## Sn(100)–β-silicon nitride-type Si3N4(0001) interface
r2SCAN+rVV10 results
remark: this method failed its lab check
work of separation (WoS): 0.82 J m⁻²
work of adhesion Wad (at most 2γ_metal): 0.82 J m⁻²
equilibrium wetting angle θeq: 68 °

## Ag2BeSiSe4 (I-4), Be vacancy
DFT-HSE06 results
remark: further charges may be stable
(-1/-2) thermodynamic transition level above the valence band edge: 0.81 eV
(-1/-2) thermodynamic transition level below the conduction band edge: 1.63 eV

## ordered Sc2Se2.5S0.5 (Pm, #6)
DFT-PBEsol results
volume: 23 Å³ per atom

## orthorhombic VGdO3, V 2p core level, reference: vanadium, in space group 229
DFT-r2SCAN results
core-level shift in the initial-state approximation: 0.58 eV

## Y3Pd7Si4 (C2/m)
DFT-r2SCAN results
hyperbolic spectral bandwidth Δ(ħω): 0.00 eV
⟨ε2^inter⟩ (800–2500 nm): 40

## In6AsSb5 (P-1, #2), S-for-Sb substitution (S_Sb) (site 3 of 3), 1-in-10 replacement
DFT-r2SCAN results
energy of substitution: -1.1 eV

## amorphous Co61Ga15Zr13Hf11 alloy
DFT-r2SCAN results
remark: a learned potential made the glass
density ρ: 9.292 g/cm³
per-atom formation energy: -0.153 eV atom⁻¹

## Sr-Pt-Al compound SrPtAl4 (Cmcm, #63)
DFT-r2SCAN results
occupation n_5d per Pt atom: 9.1
barycentre of the filled part of the Pt 5d band referenced to the Fermi energy: -4.46 eV
occupation n_3p per Al atom: 2.2
barycentre of the filled part of the Al 3p band referenced to the Fermi energy: -3.03 eV

## Ru3Ga (P63/mmc)
LAK results
ΔHf: 0.0 eV atom⁻¹

## ThK2GeTe4 (P2/m, #10)
r2SCAN+rVV10 results
distance to the convex hull: 55 meV per atom
atomization energy per atom: 3.86 eV atom⁻¹
density ρ: 5.23 g/cm³
formation energy with SOC: -1.068 eV atom⁻¹

## CoNaIO6 (P312, #149)
DFT-r2SCAN results
computed smallest direct gap: 0.77 eV
bandgap calculated with spin–orbit coupling (SOC): 0.76 eV

## barium niobium nitride (Ba2NbN3) (C2/c, #15), holes
r2SCAN + spin-orbit coupling results
S (300 K, doping 1e+18 cm⁻³): 645 μV/K
S (300 K, doping 1e+19 cm⁻³): 448 μV/K
S (300 K, doping 1e+20 cm⁻³): 261 μV/K
S (300 K, doping 1e+21 cm⁻³): 112 μV/K

## Co-Pd compound Co3Pd (I4/mmm, #139)
DFT-r2SCAN results
magnetic moment at the Pd site: 0.28 μB

## GaAlN2 (P4/mmm), at 6 GPa
WC results
volume: 9 Å³ per atom

## a-Al50N50, C at an interstitial site (C_i), averaged over sites
DFT-HSE06 results
remark: this method missed its lab check in oxides; a learned potential made the glass; often inside a band
vertical transition level (-1 → -2) relative to the valence band maximum: 3.84 eV
energy separation from the vertical -1 → -2 level up to the conduction band edge: -0.33 eV

## CaHfZn2 (P4/mmm)
DFT-r2SCAN results
Ca 3d PDOS at EF (states/eV/Ca atom): 0.39
Hf 5d PDOS at EF (states/eV/Hf atom): 0.64
Zn 3d PDOS at EF (states/eV/Zn atom): 0.009

## V-Fe-Pt compound VFe4Pt5 (P4/mmm, #123)
DFT-r2SCAN results
elastic tensor component C11: 429 GPa
elastic tensor component C12: 83.5 GPa
elastic tensor component C13: 166 GPa
elastic tensor component C33: 337 GPa
elastic tensor component C44: 112 GPa
elastic tensor component C66: 54.3 GPa

## sodium magnesium chloride (Na2MgCl4) (Pbam, #55)
DFT-r2SCAN results
ΔHf: -2.1 eV atom⁻¹

## Tl2AgNaS2Se2 (C2, #5)
PET-OMAD-S (machine-learned potential) results
bulk modulus B0: 39 GPa

## mercury gallium aluminum sulfide (HgGaAlS4) (I-4, #82)
r2SCAN shifted to the HSE06 gap results
long-wavelength refractive index: 2.35
clamped-ion dielectric permittivity ε(∞): 5.53
589 nm refractive index: 2.48
double refraction at long wavelengths: 0.060
optical birefringence at 589 nm: 0.070
Abbe no.: 13

## C18H13BrSe (P-1, #2)
r2SCAN+rVV10 results
principal component of the electric field gradient at the selenium site: -57.9 ×10²¹ V/m²
asymmetry parameter η of the Se EFG tensor: 0.57
principal component of the electric field gradient at the bromine site: 73.3 ×10²¹ V/m²
asymmetry parameter η of the Br EFG tensor: 0.08
absolute value of the nuclear quadrupole coupling constant of bromine: 547 MHz
highest Br NQR frequency: 274 MHz

## silver vanadium telluride (AgVTe4) (C2/m, #12)
r2SCAN+rVV10 results
magnetization M: 0.0 μB per atom

## yttrium gallium tin silicide (YGaSnSi) (P4/mmm, #123), keeping the YGaSiGe lattice
DFT-HSE06 results
remark: doubtful: the k-mesh, or the interpolation on it, may be too coarse
N(E) within ~0.2 eV of EF: 0.408 states/eV per atom

## ScY3Si4O14 (P2, #3)
DFT-r2SCAN results
ΔHf: -3.5 eV atom⁻¹

## Cd2Pb3S2Se3 (R3m, #160)
DFT-r2SCAN results
remark: doubtful
CBM effective mass: 0.21 m_e

## Ba2UO10P2 (P-1, #2)
DFT-r2SCAN results
K/G: 2.29
compressional wave velocity: 3.81 km/s
transverse speed of sound: 2.01 km/s
average elastic wave velocity vm: 2.24 km/s
T_Debye: 266 K
theoretical minimum κL: 0.69 W/m-K

## NiAs-type PtSn (P63/mmc), +1.5% biaxial strain in the (11-20) plane
DFT-r2SCAN results
volume: 21 Å³ per atom
lab value: unstrained PtSn (P63/mmc): volume 19.81 Å³/atom (diffraction)

## Li-Rh-Ga compound Li2RhGa (F-43m, #216)
DFT-r2SCAN results
occupation n_4d per Rh atom: 8.6
barycentre of the filled part of the Rh 4d band referenced to the Fermi energy: -2.23 eV
occupation n_4s per Ga atom: 1.3
barycentre of the filled part of the Ga 4s band referenced to the Fermi energy: -6.78 eV
occupation n_4p per Ga atom: 2.4
barycentre of the filled part of the Ga 4p band referenced to the Fermi energy: -2.71 eV

## barium calcium vanadium oxide (BaCa2V2O8) (R-3, #148), electrons
HSE06 + spin-orbit coupling results
remark: The electrons are so heavy that they may hop rather than move in bands, which the calculation assumes
S (600 K, doping 1e+18 cm⁻³): -823 μV/K
S (600 K, doping 1e+19 cm⁻³): -624 μV/K
S (600 K, doping 1e+20 cm⁻³): -426 μV/K
S (600 K, doping 1e+21 cm⁻³): -227 μV/K

## hexagonal yttrium disilicide
DFT-r2SCAN results
spectral width of the hyperbolic region: 0.00 eV
C*ab: 4
lightness L*: 87
red–green coordinate a*: 0.00
CIELAB b*: 4
minimum principal-axis plasma energy ħω_p,min: 5.33 eV

## Cs2NbI4Cl2 (I4/mmm)
DFT-HSE06 results
largest sphere-integrated Nb moment magnitude: 0.62 μB

## potassium sodium cobalt oxide (KNaCoO3) (C2/c, #15)
r2SCAN+U results
Bader volume averaged over K sites: 18.1 Å3
Bader volume averaged over Na sites: 8.2 Å3
Bader volume averaged over Co sites: 8.3 Å3
Bader volume averaged over O sites: 15.1 Å3